DFT results

MnZn3S4 (P3m1) / Boltzmann equation in r2SCAN+rVV10 / share of the lattice thermal conductivity that is tunnelling between modes at 300 K by the Boltzmann equation in r2SCAN 0.63 % / mean width of the phonons, as a share of their frequency, at 300 K by the Boltzmann equation in r2SCAN 1.56 %
chalcopyrite ZnGeAs2 / Boltzmann equation in r2SCAN / share of the lattice thermal conductivity that is tunnelling between modes at 300 K by the Boltzmann equation in r2SCAN 1.25 % / ratio of the best direction's lattice thermal conductivity to the worst's at 300 K by the Boltzmann equation in r2SCAN 1.05 / lattice thermal conductivity in its worst direction at 300 K by the Boltzmann equation in r2SCAN 19.30 W/(m K) / mean width of the phonons, as a share of their frequency, at 300 K by the Boltzmann equation in r2SCAN 0.69 % / mean lattice thermal conductivity in r2SCAN at 300 K 19.6 W/(m K) [measured: thermal conductivity = 10.5 W/(m K) (298 K)]
Ga3YN4 (Cm) / Boltzmann equation in r2SCAN / share of the lattice thermal conductivity that is tunnelling between modes at 300 K by the Boltzmann equation in r2SCAN 1.00 % / ratio of the best direction's lattice thermal conductivity to the worst's at 300 K by the Boltzmann equation in r2SCAN 2.17 / lattice thermal conductivity in r2SCAN at 300 K in the worst direction 16.3 W/(m K) / mean width of the phonons, as a share of their frequency, at 300 K by the Boltzmann equation in r2SCAN 0.70 % / mean lattice thermal conductivity at 300 K by the Boltzmann equation in r2SCAN 24.15 W/(m K)
anti-La2O3-type Mg3Sb2 / Boltzmann equation in r2SCAN+rVV10 / share of the lattice thermal conductivity that is tunnelling between modes at 300 K by the Boltzmann equation in r2SCAN 8.74 % / ratio of the best direction's lattice thermal conductivity to the worst's at 300 K by the Boltzmann equation in r2SCAN 1.02 / lattice thermal conductivity in its worst direction at 300 K by the Boltzmann equation in r2SCAN 1.54 W/(m K) / mean width of the phonons, as a share of their frequency, at 300 K by the Boltzmann equation in r2SCAN 6.02 % / mean lattice thermal conductivity at 300 K by the Boltzmann equation in r2SCAN 1.55 W/(m K) [measured: thermal conductivity = 2.08 W/(m K) (295 K)]
BeCl2 (P4_2/nmc) / Boltzmann equation in r2SCAN+rVV10 / share of the lattice thermal conductivity that is tunnelling between modes at 300 K by the Boltzmann equation in r2SCAN 10.00 % / mean width of the phonons, as a share of their frequency, in r2SCAN with dispersion forces at 300 K 1.4 % / mean lattice thermal conductivity at 300 K by the Boltzmann equation in r2SCAN 3.11 W/(m K)
HfSe2 (P-3m1) / Boltzmann equation in r2SCAN+rVV10 / share of the lattice thermal conductivity that is tunnelling between modes at 300 K by the Boltzmann equation in r2SCAN 0.85 % / ratio of the best direction's lattice thermal conductivity to the worst's at 300 K by the Boltzmann equation in r2SCAN 5.25 / lattice thermal conductivity in its worst direction at 300 K by the Boltzmann equation in r2SCAN 2.16 W/(m K) / mean width of the phonons, as a share of their frequency, at 300 K by the Boltzmann equation in r2SCAN 2.76 % / mean lattice thermal conductivity in r2SCAN with dispersion forces at 300 K 8.29 W/(m K)
Al4AgCs3O8 (Pca2_1) / Boltzmann equation in r2SCAN / share of the lattice thermal conductivity that is tunnelling between modes at 300 K by the Boltzmann equation in r2SCAN 53.13 % / mean width of the phonons, as a share of their frequency, at 300 K by the Boltzmann equation in r2SCAN 3.57 %
Fe2Ba3O6 (I4/mmm) / Boltzmann equation in r2SCAN / share of the lattice thermal conductivity that is tunnelling between modes at 300 K by the Boltzmann equation in r2SCAN 10.54 % / mean width of the phonons, as a share of their frequency, at 300 K by the Boltzmann equation in r2SCAN 3.71 %